{"compound": "La3CoGe", "space_group": "P21/m", "method": "DFT (r2SCAN)", "remark": "metallic, and in good metals electrons carry most of the heat", "Pugh ratio (K/G)": 3.49, "longitudinal sound velocity [km s⁻¹]": 3.05, "speed of sound (transverse waves) [km s⁻¹]": 1.39, "v_m [km s⁻¹]": 1.57, "Debye temperature θ_D [K]": 155, "minimum phonon thermal conductivity [W m⁻¹ K⁻¹]": 0.36}
{"compound": "SO2", "space_group": "Aea2", "method": "SCAN+rVV10", "mean atomic volume [A^3/atom]": 16.3, "experiment": "volume 18.45 Å³/atom (143 K, diffraction)"}
{"compound": "HfSe", "space_group": "P-6m2", "method": "DFT (PBEsol)", "density of states within about 0.2 eV of the Fermi energy [states/eV per atom]": 0.076}
{"compound": "CaAuScTe3", "space_group": "P21/m", "method": "r2SCAN+rVV10", "electron effective mass [m_0]": 0.40}
{"compound": "K4Zn3H2F8", "space_group": "I4/mmm", "method": "DFT (r2SCAN)", "K_0 [GPa]": 46}
{"compound": "CuZn2GaTe4", "space_group": "I-42m", "method": "r2SCAN+rVV10", "Cu–Te nearest-neighbor distance [Å]": 2.56, "Ga–Te nearest-neighbor distance [Å]": 2.63, "Zn–Te nearest-neighbor distance [Å]": 2.63}
{"compound": "GaAlAsSb", "space_group": "P3m1", "system": "Sb-site Bi (next to 4 Ga), site fraction 1/9", "method": "DFT (r2SCAN)", "substitution energy E_sub [eV]": 0.58}
{"compound": "Sc4PbC2S", "space_group": "P-6m2", "method": "DFT (r2SCAN)", "absorption cross section per particle volume (C_abs/V) for a small sphere immersed in water, 400 to 700 nm [μm²/μm³]": 16, "absorption cross section per particle volume (C_abs/V) for a small sphere immersed in water, 700 to 1350 nm [μm²/μm³]": 6.1}
{"compound": "tetragonal YPO4(100)/orthorhombic Ca3GeO(110) interface", "method": "r2SCAN+rVV10 with HSE06 band edges", "valence band offset E_v(YPO4) − E_v(Ca3GeO) [eV]": -5.08, "conduction band offset E_c(YPO4) − E_c(Ca3GeO) [eV]": 2.18}
{"compound": "Al2O3", "space_group": "Pna21", "system": "at 600 K", "method": "DFT (r2SCAN)", "median free path ℓ of the phonons that carry heat [nm]": 13, "median velocity of the phonons responsible for heat conduction [km s⁻¹]": 5.1, "median heat-carrier lifetime [ps]": 2.2}
{"compound": "Ag16ScGa7B8Se32", "space_group": "I-4", "method": "hybrid DFT (HSE06)", "net magnetization [μB/atom]": 0.00}
{"compound": "Ca3SbBrCl2", "space_group": "P4/mmm", "method": "DFT (PBEsol)", "mean atomic volume [A^3/atom]": 29.8}
{"compound": "alpha-quartz SiO2", "space_group": "P3221", "system": "B on Si's site next to interstitial F", "method": "DFT (r2SCAN)", "remark": "B_Si–F_i(0) can rearrange into a lower defect; B_Si–F_i can rearrange into a lower defect", "trap level E_t − E_v (-/0) [eV]": 2.84}
{"compound": "Mn2GeCl6", "space_group": "C2/m", "method": "r2SCAN+U+rVV10", "energy above the hull (EAH) [meV/atom]": 53, "crystal density [g/cm3]": 3.01}
{"compound": "CuP2O6", "space_group": "C2/c", "method": "r2SCAN shifted to the HSE06 gap", "refractive index along a* (λ = 589 nm)": 1.57, "b-axis refractive index at 589 nm": 1.64, "refractive index along the c axis at 589 nm": 1.67}
{"compound": "alpha-ZnCl2", "method": "r2SCAN+rVV10 and r2SCAN", "strongest infrared line wavenumber [cm-1]": 267, "integrated molar absorption coefficient of the strongest IR band [km/mol]": 180, "sum of IR intensities [km/mol]": 374, "largest ω_LO among the polar modes [cm-1]": 327}
{"compound": "SrNi2F6", "space_group": "P-31m", "method": "r2SCAN+U", "stiffness coefficient c11 [GPa]": 122, "stiffness coefficient c12 [GPa]": 67.1, "stiffness coefficient c13 [GPa]": 62.2, "stiffness coefficient c33 [GPa]": 92.8, "stiffness coefficient c44 [GPa]": 41.1, "stiffness coefficient c15 [GPa]": 12.9}
{"compound": "NiRh4ZnGa2", "space_group": "P4/mmm", "method": "DFT (r2SCAN)", "K_0 [GPa]": 215}
{"compound": "La6AgIn5", "space_group": "Cmmm", "method": "DFT (r2SCAN)", "remark": "elastically unstable", "stiffness coefficient c44 [GPa]": 33.5, "stiffness coefficient c55 [GPa]": 35.5, "stiffness coefficient c66 [GPa]": -1.9}
{"compound": "CsHI", "space_group": "Immm", "method": "r2SCAN+rVV10", "electron effective mass m_e* along the a direction [m_0]": 0.53, "conduction-band effective mass along b [m_0]": 0.92, "electron effective mass along c [m_0]": 1.5}
{"compound": "ordered Hg0.5Cd0.5S", "space_group": "Pmn21", "system": "at a temperature of 300 K", "method": "r2SCAN+rVV10", "frequency at 50% cumulative lattice thermal conductivity for 100 nm grains [cm-1]": 56, "frequency at 90% cumulative lattice thermal conductivity for 100 nm grains [cm-1]": 117}
{"compound": "stannite Cu2HgGeS4", "space_group": "I-42m", "method": "r2SCAN with spin–orbit coupling", "r2SCAN gap with SOC [eV]": 0.28, "experiment": "Cu2HgGeS4 (high-temperature orthorhombic, Pmn21): band gap 1.6 eV"}
{"compound": "NaI3O8", "space_group": "P-4", "method": "DFT (r2SCAN)", "Frohlich coupling strength for holes": 6.90, "average energy of the polar longitudinal-optic modes [meV]": 43}
{"compound": "GdTa3O9", "space_group": "C2/m", "method": "r2SCAN and PBEsol", "largest ω_LO among the polar modes [cm-1]": 938}